Calculations on the (011̄2) rhombohedral MgSe surface [R3m] (outermost layer half a layer of Mg, subsurface Se and Se, from the bulk band edges) with r2SCAN+rVV10 yield a surface ionization energy of 6.7 eV.

With r2SCAN+U, we obtain for MnP4O11 [P21/c] (remark: the magnetic order is undecided) a magnetic moment per atom of 0.0 μ_B/atom.

Calculations on tetragonal La₂SeSF₂ [P4mm] with r²SCAN yield a stiffness matrix element C11 of 152 GPa, a stiffness matrix element C12 of 64.6 GPa, a stiffness matrix element C13 of 70.9 GPa, a stiffness matrix element C33 of 122 GPa, a stiffness matrix element C44 of 45.3 GPa and a stiffness matrix element C66 of 54.9 GPa.

With PET-MAD-S 1.6 (machine-learned potential), we obtain for Ta16Cu2Au2Al3Ga [I422] a polycrystalline transverse sound velocity of 2.617 km/s and a Debye temperature derived from elastic moduli of 337.6 K.

With r2SCAN+rVV10 with HSE06 band edges, we obtain for Y on Mg's site in Y2MgSe4 [Fd-3m] (in the growth that favours it most) a defect formation energy at the valence band maximum (q = +1) of -1.33 eV and a defect formation energy at the valence band maximum (q = 0) of 0.80 eV.

With r²SCAN, we obtain for Vac_Ca× in orthorhombic Ca₂AuSi₃ [Fmmm] a M_tot(with vacancy) − M_tot(pristine) of 0.00 μB.

With HSE, we obtain for orthorhombic CuMoO₄ [Cmcm] a theoretical energy band gap of 3.4 eV.

With r²SCAN, we obtain for tetragonal Tb₂PtAl₄Ge₂ [I4/mmm] a ħω_p (r²SCAN) of 4.02 eV, an electrical resistivity of a square nanowire 8 nm wide at 300 K (r2SCAN) of 36.4 μΩ·cm, a phonon-limited resistivity at 77 K from the Ziman formula (r2SCAN) of 5.22 μΩ·cm, a Drude mean free time of electrons at 300 K from the r2SCAN functional of 9.7 fs, a relative temperature coefficient of the electron-phonon resistivity, d(ln ρ)/dT, at 300 K of 0.360 % per K and a resistivity ratio of the least conductive to the most conductive direction at the r2SCAN level of 4.99.

With GGA-PBEsol, we obtain for rhombohedral V₂CuC [R3̄m] a lowest optical phonon frequency at Γ (imaginary shown as negative) of 103.0 1/cm, a phonon contribution to the basal-plane electrical resistivity at 300 K of 29.19 μΩ·cm, a phonon contribution to the c-axis resistivity at 300 K of 33.35 μΩ·cm, a λ_e-ph of 0.483 and a mean free path of electrons at 300 K of 3.484 nm.

With HSE06 + spin-orbit coupling, we obtain for hole transport in orthorhombic LaBS₃ [Pna2₁] a (PF/τ)_max (300 K) of 15 ×10¹⁰ W/(m K² s), a (PF/τ)_max (600 K) of 22 ×10¹⁰ W/(m K² s) and a (PF/τ)_max (900 K) of 25 ×10¹⁰ W/(m K² s).

Calculations on monoclinic In₂Ga₂N₃Sb [Pm] with SOGGA11 yield a theoretical energy band gap of 0.0 eV.

With r²SCAN, we obtain for orthorhombic Ba₃Mg₂In₉ [Immm] an enthalpy of formation of -0.5 eV atom⁻¹.

Calculations on monoclinic La₈CuAu₂ [C2/m] with r²SCAN yield a Drude plasma energy ħΩ_p of 2.45 eV, a square root of the mean-square Fermi velocity of 2.78 ×10⁵ m/s, a resistivity–mean free path product (ρλ) of 24.5 ×10⁻¹⁶ Ω m², a lowest free-carrier plasma energy of 2.23 eV, a Drude plasma energy (maximum over directions) of 2.70 eV and a product of bulk resistivity and mean free path (ρ_0λ) along the optimal axis of 21.4 ×10⁻¹⁶ Ω m².

Calculations on cubic Sr₂Pb [Fm3̄m] with GGA-PBEsol yield a second-order elastic constant C44 of 12.72 GPa, a Poisson's ratio (Voigt–Reuss–Hill average) of 0.245, a v_L (polycrystal) of 3.007 km/s, a polycrystalline transverse sound velocity of 1.746 km/s and a Debye temperature derived from elastic moduli of 165.4 K.

Calculations on RbSr(CO3)F [P-6m2] with r²SCAN yield a high-frequency relative permittivity of 2.31, an ionic dielectric constant ε_ion of 4.58, a refraction index of 1.52, a birefringence magnitude of 0.104, a sub-bandgap reflectance of 0.043 and an electronic polarisability of 8.44 Å³ per formula unit.

Calculations on trigonal Np₂O₂Se [P3̄m1] with r²SCAN yield a convex hull distance ΔE_hull of 0.0 meV per atom, an E_coh of 6.46 eV atom⁻¹, a density of 10.1 g/cm^3 and a formation enthalpy with spin-orbit coupling of -2.998 eV atom⁻¹.

With r2SCAN+rVV10, we obtain for NiRhBi6 [C2/m] a n(Ni 3d) per atom summed over filled states of 8.9, an occupied Ni 3d band center relative to the Fermi level of -2.24 eV, a n(Rh 4d) per atom summed over filled states of 8.4, an occupied Rh 4d band center relative to the Fermi level of -2.71 eV, a n(Bi 6s) per atom summed over filled states of 1.8 and an occupied Bi 6s band center relative to the Fermi level of -11.09 eV.

With r2SCAN+U, we obtain for trigonal MnPdTeO₆ [P3̄1c] an rms thermal displacement of Mn atoms parallel to c at 298 K of 0.077 Å, a 298 K rms displacement ⟨u_⊥c²⟩^(1/2) of manganese atoms of 0.080 Å, an rms thermal displacement of Pd atoms parallel to c at 298 K of 0.066 Å, a 298 K rms displacement ⟨u_⊥c²⟩^(1/2) of palladium atoms of 0.052 Å, an rms thermal displacement of Te atoms parallel to c at 298 K of 0.066 Å and a 298 K rms displacement ⟨u_⊥c²⟩^(1/2) of tellurium atoms of 0.053 Å.

With r2SCAN+rVV10, we obtain for tetragonal CdZnSe₂ [P4̄m2] an enthalpy of formation of -0.8 eV atom⁻¹.

Calculations on tetragonal HfTiRh [P4/mmm] with r²SCAN yield a reflectivity for light of wavelength 450 nm of 57 %, a reflectivity for light of wavelength 550 nm of 58 %, a reflectivity for light of wavelength 633 nm of 58 % and a reflectivity for light of wavelength 650 nm of 57 %.

With SevenNet-l3i5 (machine-learned potential), we obtain for orthorhombic Zn₃S₂Se [Cmc2₁] an enthalpy of formation of -0.8 eV atom⁻¹.

Calculations on monoclinic KLi₂Bi₃S₆ [C2/m] with r²SCAN yield a theoretical minimum direct band gap of 1.82 eV and a theoretical fundamental gap including spin–orbit effects of 1.05 eV.

With vdW-DF-C09, we obtain for orthorhombic MnFe₂Ni₅ [Cmmm] (remark: doubtful: it includes the strain energy of another functional's geometry) an enthalpy of formation of 0.0 eV atom⁻¹.

With PBEsol ΔSCF, scaled to measurement, we obtain for monoclinic Ba₅Nb₂O₉(O₂) [C2/c] an estimated lowest 4f→5d absorption energy of Ce³⁺ of 3.01 eV.